Calculations on tetragonal SnScMg2 (space group P4/mmm, tetragonal) with WC yield a density of states N(E) averaged over approximately EF ± 0.2 eV of 0.377 states/eV per atom and a mean Fermi velocity ⟨vF⟩ of 6.392 10⁵ m/s.
Calculations on trigonal Zn4Pd2Pt3(0001) surface (space group P-3m1, trigonal) (8.0 Å thick) with r²SCAN (remark: doubtful) yield a density of states N(E) averaged over approximately EF ± 0.2 eV of 0.257 states/eV per atom.
With vdW-DF3-opt2, we obtain for rhombohedral Ti3N (space group R-3c, rhombohedral) a density of states N(E) averaged over approximately EF ± 0.2 eV of 0.813 states/eV per atom.
Calculations on monoclinic Mo4W2Ta2Ti(100) surface (space group C2/m, monoclinic) (19.2 Å thick) with r2SCAN+SOC yield a density of states N(E) averaged over approximately EF ± 0.2 eV of 0.646 states/eV per atom.
With HSE, we obtain for WRu2Zn (space group Fm-3m) a density of states N(E) averaged over approximately EF ± 0.2 eV of 0.065 states/eV per atom.
With GGA-PBEsol, we obtain for SrHg2Ga2 (space group P4/nmm) (-2% biaxial strain in the (110) plane) (remark: doubtful) a density of states N(E) averaged over approximately EF ± 0.2 eV of 0.341 states/eV per atom.
With rVV10, we obtain for rhombohedral PdSe (space group R-3m, rhombohedral) a density of states N(E) averaged over approximately EF ± 0.2 eV of 0.614 states/eV per atom, a mean Fermi velocity ⟨vF⟩ of 6.026 10⁵ m/s, a VRH shear modulus G of 16.09 GPa, a Young's modulus (Voigt–Reuss–Hill average) of 44.49 GPa, an elastic tensor component C11 of 99.35 GPa and an elastic tensor component C12 of 68.37 GPa.
Calculations on monoclinic PdGeSe4 (space group P2/m, monoclinic) ((100) plane strained biaxially by +3%, remaining dimensions unchanged) with r2SCAN+rVV10 yield a density of states N(E) averaged over approximately EF ± 0.2 eV of 0.146 states/eV per atom.
With GGA-PBEsol, we obtain for orthorhombic AuYLaGe (space group Amm2, orthorhombic) a density of states N(E) averaged over approximately EF ± 0.2 eV of 0.720 states/eV per atom, a mean Fermi velocity ⟨vF⟩ of 2.736 10⁵ m/s, a VRH shear modulus G of 32.32 GPa, a Young's modulus (Voigt–Reuss–Hill average) of 84.83 GPa, a polarization-averaged intraband plasma energy of 2.658 eV and a ρ × λ (directional average) of 23.16 10⁻¹⁶ Ω m².
Calculations on tistarite (Ti2O3) (+1.5% strain applied along the [1-100] axis) with r²SCAN yield a density of states N(E) averaged over approximately EF ± 0.2 eV of 0.408 states/eV per atom, a strain energy per atom of 1.495 meV per atom and a tension-positive uniaxial stress of 3.539 GPa.
Calculations on antiperovskite AlLu3C (space group Pm-3m, cubic) with r²SCAN yield a density of states N(E) averaged over approximately EF ± 0.2 eV of 0.123 states/eV per atom.
Calculations on L10 PtCo ((001) biaxial strain, ε = -0.75%) with DFT-LDA yield a density of states N(E) averaged over approximately EF ± 0.2 eV of 1.167 states/eV per atom, a mean Fermi velocity ⟨vF⟩ of 3.865 10⁵ m/s, a spin polarisation in the vicinity of the Fermi level of -44.80 %, a largest on-site spin moment of 1.665 μB and an average in-plane stress (tensile positive) of -3.578 GPa. Experimentally, PtCo (P4/mmm) has an ordered moment of 1.7 μB (for Co, on a powder).